DFT results

Task: estimate the LDA result for Mo (space group Im-3m) (+1.6% biaxial strain in the (001) plane, other dimensions held).
Answer: calculated band gap 0.00 eV
In experiments on unstrained Mo (Im-3m), the band gap is 0 eV (a metal, no gap).

Q: What does PET-OMAD-S+D3(BJ) (machine-learned potential) give for TiSiC2 (space group P3m1)?
A: The volume is 11.4 Å³ per atom.

Q: What does PBE give for VN (space group P-62m)?
A: The volume is 9.4 Å³ per atom.
In experiments on VN (Fm-3m), the volume is 8.79 Å³/atom (diffraction).

Task: estimate the r2SCAN+rVV10 result for InBr2 (space group Pnna).
Answer: calculated Kane energy of the transition across the least direct gap 0.00 eV

Task: estimate the r²SCAN result for LiBF4 (space group P21).
Answer: magnetic moment 0.00 μB per atom

Task: estimate the GFN1-xTB (tight binding) result for Ga3AlO6 (space group R3) (-0.75% uniaxial strain along [0001]).
Answer: volume 10.3 Å³ per atom

Task: estimate the r²SCAN result for hcp Mg (space group P63/mmc).
Answer: density of states within about 0.2 eV of the Fermi level 0.372 states/eV per atom, mean Fermi velocity 9.994 10⁵ m/s, Drude plasma energy (mean over directions) 7.303 eV, Drude plasma energy (in the basal plane) 7.146 eV, Drude plasma energy (along c) 7.608 eV and resistivity times mean free path, ρλ (mean over directions) 10.73 10⁻¹⁶ Ω m²

Q: What does rev-vdW-DF2 give for a neutral tellurium-site vacancy in WSeTe (space group P-3m1) (periodic cell with 24 atoms)?
A: The calculated widest gap near the Fermi level is 0.241 eV and the calculated gap between filled and empty levels is 0.241 eV.

Task: estimate the HSE06 result for Sn3F8 (space group P21/c).
Answer: calculated least direct gap 4.65 eV

Task: estimate the PBE result for Ag (ε_biax = +1.5% in the (001) plane).
Answer: calculated band gap 0.00 eV
Experiment gives unstrained Ag (Fm-3m) a band gap of 0 eV (a metal, no gap).

Q: What does PBEsol+D3 give for Ga8SnGeO16 (space group P-1) (-1% biaxial strain in the (010) plane)?
A: The hole mass (harmonic mean over directions) is 2.979 m_e.

Task: estimate the optB86b-vdW result for ErI3 (space group R-3).
Answer: formation energy -1.40 eV per atom
Measurements on it find a formation enthalpy of -140 kcal/mol (298 K).

Q: What does r²SCAN give for LiScRuGe (space group F-43m)?
A: The magnetic moment is 0.00 μB per atom.

Q: What does PBEsol give for MgZnO2 (space group R-3m) (+3% biaxial strain in the (0001) plane)?
A: The elastic constant C33 is 271.0 GPa, the elastic constant C44 is 65.01 GPa, the energy relative to the unstrained cell is 16.89 meV/atom, the mean in-plane stress, positive in tension is 9.696 GPa, the Poisson's ratio (Hill average) is 0.290 and the longitudinal speed of sound in a polycrystal is 6.833 km/s.

Task: estimate the PET-OMat-S (machine-learned potential) result for AuCuIn (space group F-43m).
Answer: lowest optical phonon at the zone centre (negative if imaginary) 99.52 cm⁻¹

Task: estimate the r²SCAN result for hcp Cd (space group P63/mmc) (at 4 GPa).
Answer: lowest optical phonon at the zone centre (negative if imaginary) 49.28 cm⁻¹